First-principles data

Formula & Space group & Case & lab value & Method & γ$_{el}$ [mJ/(mol K²)] \\
\hline
Ti2Ta2Pt4Al5Cu3 & Fmm2 & - & - & PBEsol+DMFT & 28.77 \\
Pd$_4$PtCo$_4$ & I4/mmm & - & - & PBEsol+DMFT & 293.94 \\
SrRuO$_3$ (monostrontium ruthenate) & I4/mcm & under uniaxial strain of +2% in the [001] direction, other dimensions fixed & SrRuO3 (Pnma): Sommerfeld coefficient = 30 mJ/(mol K²) (from 1 to 7 K, by relaxation calorimetry, on a polycrystal) & PBEsol+DMFT & 39.880 \\
MoSi & Pm$\bar{3}$m & - & - & PBEsol+DMFT & 8.108 \\
Fe$_2$YP$_2$ & I4/mmm & - & - & PBEsol+DMFT & 6.890 \\
W$_2$NbTa & Pmmm & - & - & PBEsol+DMFT & 6.992 \\
Cu$_2$PtNi & C2/m & - & - & PBEsol+DMFT & 12.128 \\
In$_3$CuCo & P3m1 & - & - & PBEsol+DMFT & 6.600 \\